DFT results

Ba$_{2}$O$_{2}$F$_{2}$ in C2/m was studied in hybrid DFT (HSE06), where its calculated band gap equals 4.9 eV.

Within evGW0@r²SCAN, BaAu2SnSeS3 in P1 is found to have a calculated band gap of 2.2 eV.

Within DFT (r2SCAN), Rh$_{2}$Ni$_{2}$Ti$_{3}$As$_{4}$ in Pm is found to have a calculated band gap of 0.0 eV.

Within hybrid DFT (HSE06), Pt$_{3}$Sb in I4/mmm is found to have a calculated band gap of 0.0 eV.

Within hybrid DFT (HSE06), Al$_{5}$InP$_{3}$Sb$_{3}$ in P3m1 (-0.8% biaxial strain in the (0001) plane) is found to have a calculated band gap of 0.3 eV.

K2Cu2MnBr6 in C2/m was studied in hybrid DFT (HSE06), where its calculated band gap equals 3.0 eV.

CdKAsF$_{6}$ in P312 was studied in hybrid DFT (HSE06), where its calculated band gap equals 5.6 eV.

Within DFT (r2SCAN), AmAg$_{5}$Ba$_{2}$S$_{6}$ in C2/m is found to have a calculated band gap of 0.0 eV.

Within hybrid DFT (HSE06), CdRb$_{2}$Br$_{4}$ in P2$_{1}$/m is found to have a calculated band gap of 4.4 eV.

Sc$_{2}$BaS$_{3}$(11$\bar{2}$0) surface in P$\bar{3}$m1 (9.5 Å film) was studied in r²SCAN+SOC, where its calculated band gap equals 0.0 eV.

ordered Sc$_{0.5}$Al$_{0.5}$N in P4/mmm (at 4 GPa) was studied in DFT (PBEsol), where its calculated band gap equals 0.6 eV.

Within hybrid DFT (HSE06), NaBi$_{2}$IrO$_{6}$ in P2$_{1}$/c is found to have a calculated band gap of 1.4 eV.

CoCuS$_{2}$ in P2$_{1}$/m was studied in DFT (PBEsol), where its calculated band gap equals 0.2 eV.

Pu$_{2}$YK$_{3}$Se$_{6}$ in C2/m was studied in hybrid DFT (HSE06), where its calculated band gap equals 2.5 eV.

Within hybrid DFT (HSE06), Ag3Te2 in P-421m is found to have a calculated band gap of 0.0 eV.

TaHfN in P3m1 was studied in hybrid DFT (HSE06), where its calculated band gap equals 0.0 eV.

Within DFT (r2SCAN), TaAsO$_{4}$ in Pnna is found to have a calculated band gap of 3.4 eV.

Within hybrid DFT (HSE06), AgSeO3 in C2/m, #12 is found to have a calculated band gap of 1.6 eV.

A random substitutional alloy of RuSi$_{1-x}$Ge$_{x}$ (x = 0.75) in P2$_{1}$3 was studied in hybrid DFT (HSE06), where its calculated band gap equals 0.6 eV.

FeC$_{2}$N$_{2}$S$_{2}$ in C2/m (+1.5% uniaxial strain along [100], other dimensions held) was studied in DFT (LDA) (remark: not the ground state), where its calculated band gap equals 0.0 eV. When unstrained FeC2N2S2 (C2/m) is measured, the band gap is 3.2 eV (powder, diffuse reflectance).

Within DFT (r2SCAN), Y$_{2}$NH$_{3}$ in Pn$\bar{3}$m is found to have a calculated band gap of 0.4 eV.

Within vdW-DF, Co$_{2}$FeGe in P4/mmm (+1.6% biaxial strain in the (001) plane) is found to have a calculated band gap of 0.0 eV.

Cs2WSe4 in Pnma was studied in hybrid DFT (HSE06), where its calculated band gap equals 2.3 eV.

Cr$_{2}$BiCsO$_{8}$ in C2/m was studied in hybrid DFT (HSE06), where its calculated band gap equals 2.8 eV.

Within DFT (PBEsol), Ba7Cu24ZrO32 in P1 is found to have a calculated band gap of 0.0 eV.

Within GW (G0W0@r²SCAN), SnZrS$_{3}$ in Pnma is found to have a calculated band gap of 1.8 eV. In the lab, it shows a band gap of 1.21 eV (powder, optical measurement).

Within DFT (r2SCAN), Ir$_{2}$BaP$_{2}$ in P3$_{2}$21 is found to have a calculated band gap of 0.2 eV.

UCdNa$_{2}$Se$_{4}$ in P2/m was studied in hybrid DFT (HSE06), where its calculated band gap equals 2.3 eV.

Ba6Ge2NF in Fm-3m was studied in hybrid DFT (HSE06), where its calculated band gap equals 0.0 eV.

Within r²SCAN+D3(BJ)-ATM, GeBiTe$_{3}$ in R$\bar{3}$ is found to have a calculated band gap of 0.7 eV.

2H delafossite copper(I) chromite was studied in hybrid DFT (HSE06), where its calculated band gap equals 3.4 eV. In the lab, CuCrO2 (R-3m) shows a band gap of 3.2 eV.

Within hybrid DFT (HSE06), NpPaCd$_{2}$O$_{8}$ in Cmmm is found to have a calculated band gap of 2.5 eV.